Simulation summary

[PBEsol+DMFT] tetragonal TiNiCo2 (#123): electronic specific heat coefficient = 19.140 mJ/(mol K²)
[r2SCAN] tetragonal ZrNb2Ga2 (#127): E_hull = 51 meV atom⁻¹, E_coh = 5.32 eV per atom, electronic density of states at the Fermi level N(E_F) = 0.61 per eV per atom, unrenormalised electronic heat capacity coefficient = 7.25 mJ/(mol K²), D_calc = 7.84 g cm⁻³
[r2SCAN] monoclinic Mg6Ga2Al (#12): E_hull = 77 meV atom⁻¹, E_coh = 2.21 eV per atom, electronic density of states at the Fermi level N(E_F) = 0.36 per eV per atom, unrenormalised electronic heat capacity coefficient = 7.65 mJ/(mol K²), D_calc = 2.91 g cm⁻³
[PBEsol+DMFT] orthorhombic NbMoWReSe8 (#25), biaxial ε_∥ = +0.75%, (010) plane: electronic specific heat coefficient = 14.50 mJ/(mol K²)
[r2SCAN] hexagonal Rh3GaB (#194): E_hull = 122 meV atom⁻¹, E_coh = 5.43 eV per atom, electronic density of states at the Fermi level N(E_F) = 0.74 per eV per atom, unrenormalised electronic heat capacity coefficient = 8.70 mJ/(mol K²), D_calc = 10.08 g cm⁻³
[PBEsol+DMFT] Fe2Co4CGe2 (I4/mmm), (101) surface, 8.3 Å film: electronic specific heat coefficient = 93.87 mJ/(mol K²)
[r2SCAN] triclinic MgSnF4 (#2): entropy of lattice vibrations at 50 K = 15.6 J/(mol K), entropy of lattice vibrations at 100 K = 46.8 J/(mol K), entropy of lattice vibrations at 200 K = 108.6 J/(mol K), entropy of lattice vibrations at 298 K = 157.2 J/(mol K), entropy of lattice vibrations at 600 K = 253.2 J/(mol K), entropy of lattice vibrations at 1000 K = 328.2 J/(mol K)
[PBEsol+DMFT] CoNi4Cu3 (P2/m), +1% biaxial strain in the (001) plane: electronic specific heat coefficient = 106.16 mJ/(mol K²)
[PBEsol+DMFT] TlInCuCl2Br2 (Cmcm): electronic specific heat coefficient = 7.245 mJ/(mol K²)
[r2SCAN+rVV10] tetragonal La4Sb2N (#139): E_hull = 64 meV atom⁻¹, E_coh = 5.22 eV per atom, electronic density of states at the Fermi level N(E_F) = 0.61 per eV per atom, unrenormalised electronic heat capacity coefficient = 10.08 mJ/(mol K²), D_calc = 6.59 g cm⁻³, energy of formation including the spin-orbit interaction = -1.324 eV per atom
[r2SCAN] tetragonal Zn9Ga2Al (#123): E_hull = 56 meV atom⁻¹, E_coh = 1.82 eV per atom, electronic density of states at the Fermi level N(E_F) = 0.30 per eV per atom, unrenormalised electronic heat capacity coefficient = 8.4 mJ/(mol K²), D_calc = 6.97 g cm⁻³
[PBEsol+DMFT] tetragonal W4Mo3 (#139), uniaxially strained by -1% along [110]: electronic specific heat coefficient = 9.583 mJ/(mol K²)
[r2SCAN] DyAl3(BO3)4 (R32): heat capacity at constant volume (50 K) = 22 J/(mol K), heat capacity at constant volume (100 K) = 80 J/(mol K), heat capacity at constant volume (200 K) = 206 J/(mol K), heat capacity at constant volume (298 K) = 290 J/(mol K), heat capacity at constant volume (600 K) = 412 J/(mol K), heat capacity at constant volume (1000 K) = 462 J/(mol K)
[PBEsol+DMFT] tetragonal CoNiRu4 (#123): electronic specific heat coefficient = 23.706 mJ/(mol K²)
[r2SCAN] hexagonal Ti4InC2Bi (#187): E_hull = 49 meV atom⁻¹, E_coh = 5.52 eV per atom, electronic density of states at the Fermi level N(E_F) = 0.39 per eV per atom, unrenormalised electronic heat capacity coefficient = 7.28 mJ/(mol K²), D_calc = 7.24 g cm⁻³, energy of formation including the spin-orbit interaction = -0.676 eV per atom
[r2SCAN+U] perovskite LaTiO3 (#62): heat capacity at constant volume (50 K) = 16.0 J/(mol K), heat capacity at constant volume (100 K) = 43.5 J/(mol K), heat capacity at constant volume (200 K) = 83.0 J/(mol K), heat capacity at constant volume (298 K) = 101.5 J/(mol K), heat capacity at constant volume (600 K) = 118.0 J/(mol K), heat capacity at constant volume (1000 K) = 122.0 J/(mol K)
[r2SCAN] β-Ga2Se3 (Cc): lowest zone-center optical phonon frequency (negative if imaginary) = 51.26 cm^-1, average linear CTE at 300 K = 9.966 ppm/K, Grüneisen parameter at 300 K = 0.640, heat capacity C_p at 300 K = 118.20 J/(mol K), entropy at 298.15 K = 180.40 J/(mol K); vs measured: linear thermal expansion coefficient 8.9 10⁻⁶/K (monoclinic); Ga2Se3 (phase not stated): heat capacity 27.786 cal/(mol K) (298 K), standard entropy 194.14 J/(mol K) (298 K)
[PBEsol] monoclinic Li4Ba3SrP4 (#12): heat capacity C_p at 300 K = 276.1 J/(mol K), entropy at 298.15 K = 384.2 J/(mol K)
[PBEsol+DMFT] trigonal TiMoSeTe3 (#156): electronic specific heat coefficient = 5.226 mJ/(mol K²)
[r2SCAN] RhSi4P4 (P1): E_hull = 77 meV atom⁻¹, E_coh = 4.53 eV per atom, electronic density of states at the Fermi level N(E_F) = 0.39 per eV per atom, unrenormalised electronic heat capacity coefficient = 8.37 mJ/(mol K²), D_calc = 3.69 g cm⁻³
[PET-OMAD-S (machine-learned potential)] orthorhombic La2AsSe (#59): lowest zone-center optical phonon frequency (negative if imaginary) = 47.79 cm^-1, average linear CTE at 300 K = 7.872 ppm/K, Grüneisen parameter at 300 K = 1.167, heat capacity C_p at 300 K = 98.04 J/(mol K), entropy at 298.15 K = 171.24 J/(mol K)
[r2SCAN] monoclinic YCrO4F (#12): entropy of lattice vibrations at 50 K = 13.3 J/(mol K), entropy of lattice vibrations at 100 K = 44.1 J/(mol K), entropy of lattice vibrations at 200 K = 103.6 J/(mol K), entropy of lattice vibrations at 298 K = 151.9 J/(mol K), entropy of lattice vibrations at 600 K = 253.4 J/(mol K), entropy of lattice vibrations at 1000 K = 337.4 J/(mol K)
[r2SCAN+rVV10] monoclinic CdZnTeSe (#9): heat capacity at constant volume (50 K) = 42.8 J/(mol K), heat capacity at constant volume (100 K) = 74.4 J/(mol K), heat capacity at constant volume (200 K) = 92.0 J/(mol K), heat capacity at constant volume (298 K) = 96.0 J/(mol K), heat capacity at constant volume (600 K) = 98.8 J/(mol K), heat capacity at constant volume (1000 K) = 99.6 J/(mol K)
[r2SCAN+U] monoclinic FeO (#15): average atomic volume at 300 K = 10.43 Å³/atom, mass density at 300 K = 5.72 g cm⁻³, static-lattice bulk modulus = 159 GPa, 0 K bulk modulus = 154 GPa, 300 K bulk modulus = 149 GPa, heat capacity C_p at 300 K = 42.8 J/(mol K); vs measured: FeO (Fm-3m): heat capacity 51.1 J/(mol K) (298 K); FeO (R-3m): volume 10.05 Å³/atom (10 K, diffraction); FeO (cubic wustite, Fm-3m): bulk modulus 155 GPa (single crystal, 298 K, adiabatic, nonstoichiometric Fe_xO, ultrasonic); FeO (wüstite, Fm-3m): density 5.9 g/cm³
[r2SCAN] cubic LaIn2 (#227): E_hull = 42 meV atom⁻¹, E_coh = 3.54 eV per atom, electronic density of states at the Fermi level N(E_F) = 0.66 per eV per atom, unrenormalised electronic heat capacity coefficient = 4.65 mJ/(mol K²), D_calc = 7.48 g cm⁻³
[r2SCAN+rVV10] tetragonal AgAu2GaTe4 (#121): E_hull = 101 meV atom⁻¹, E_coh = 3.07 eV per atom, electronic density of states at the Fermi level N(E_F) = 0.59 per eV per atom, unrenormalised electronic heat capacity coefficient = 11.12 mJ/(mol K²), D_calc = 7.56 g cm⁻³, energy of formation including the spin-orbit interaction = -0.087 eV per atom
[r2SCAN+rVV10] non-crystalline Al0.56Ti0.29Sc0.15O1.645 (remark: a learned potential made the glass): vibrational entropy S_vib at 300 K = 1.78 k_B per atom, zero-point energy per atom = 83.2 meV atom⁻¹
[r2SCAN] triclinic CuGeF6 (#2): heat capacity at constant volume (50 K) = 28.0 J/(mol K), heat capacity at constant volume (100 K) = 72.8 J/(mol K), heat capacity at constant volume (200 K) = 132.0 J/(mol K), heat capacity at constant volume (298 K) = 160.8 J/(mol K), heat capacity at constant volume (600 K) = 188.0 J/(mol K), heat capacity at constant volume (1000 K) = 195.2 J/(mol K)
[PBEsol+DMFT] SrFe2Se4 (I4/m), +0.8% biaxial strain in the (001) plane: electronic specific heat coefficient = 30.758 mJ/(mol K²)
[r2SCAN] monoclinic Ac3Pt4Si2 (#12): E_hull = 18 meV atom⁻¹, E_coh = 5.93 eV per atom, electronic density of states at the Fermi level N(E_F) = 0.55 per eV per atom, unrenormalised electronic heat capacity coefficient = 11.61 mJ/(mol K²), D_calc = 11.62 g cm⁻³, energy of formation including the spin-orbit interaction = -1.173 eV per atom
[r2SCAN] triclinic Mg2In3Ga4 (#2): E_hull = 85 meV atom⁻¹, E_coh = 2.46 eV per atom, electronic density of states at the Fermi level N(E_F) = 0.36 per eV per atom, unrenormalised electronic heat capacity coefficient = 7.65 mJ/(mol K²), D_calc = 5.75 g cm⁻³
[PET-MAD, harmonic, at constant volume, on a structure that the potential relaxed and DFT didn't] RuNF2 (P21/c): harmonic vibrational heat capacity at T = 298 K using a machine-learning force field (MLFF) = 76.0 J/(mol K)